Rb2PbZr3O8 (R3m, #160) was studied in r2SCAN, where its E_f equals -2.88 eV atom⁻¹.
Within HSE06, NbB2 (Pmmn, #59) is found to have an E_f of -0.28 eV atom⁻¹. In experiments on NbB2 (P6/mmm), the formation enthalpy is -251 kJ/mol (298 K).
filled skutterudite BaRu4As12 was studied in r2SCAN, where its E_f equals -0.49 eV atom⁻¹.
Within r2SCAN+rVV10, C18H46Cl2N2O2Si2 (P-1) is found to have an E_f of -0.31 eV atom⁻¹.
Within r2SCAN, CoAg24Sn7 (Imm2) is found to have an E_f of 0.07 eV atom⁻¹.
BaCa2Ag6 (P6/mmm, #191) was studied in r2SCAN, where its E_f equals -0.23 eV atom⁻¹.
Within r2SCAN, BaNbO3 (P23) is found to have an E_f of -2.92 eV atom⁻¹.
MgBeO2 (Pmn2_1, #31) was studied in r2SCAN, where its E_f equals -2.88 eV atom⁻¹.
CaLa2Pd2 (P4/mbm) was studied in r2SCAN, where its E_f equals -0.67 eV atom⁻¹.
Within r2SCAN+D3, chalcopyrite CuInS2 is found to have an E_f of -0.63 eV atom⁻¹. Measurements on it find a formation enthalpy of -222 kJ/mol (from 902 to 1,110 K, by Knudsen-cell mass spectrometry).
Within r2SCAN, Cu2NiAl2B2 (Cmmm) (remark: doubtful: it includes the strain energy of another functional's geometry) is found to have an E_f of -0.04 eV atom⁻¹.
Within HSE06, K3Ag2AuF6 (C2/m) is found to have an E_f of -1.91 eV atom⁻¹.
Rb3Li3ZnCd2S6 (F222, #22) was studied in PET-MAD-S 1.6 (machine-learned potential), where its E_f equals -1.30 eV atom⁻¹.
Within r2SCAN+rVV10, Y4OsBr4 (C2/c, #15) is found to have an E_f of -1.46 eV atom⁻¹.
L10 TiAl was studied in BLYP, where its E_f equals -0.41 eV atom⁻¹. Experimentally, TiAl (P4/mmm) has a formation enthalpy of -72.7 kJ/mol.
Within r2SCAN, NaScSi2O6 (C2/c) is found to have an E_f of -3.16 eV atom⁻¹.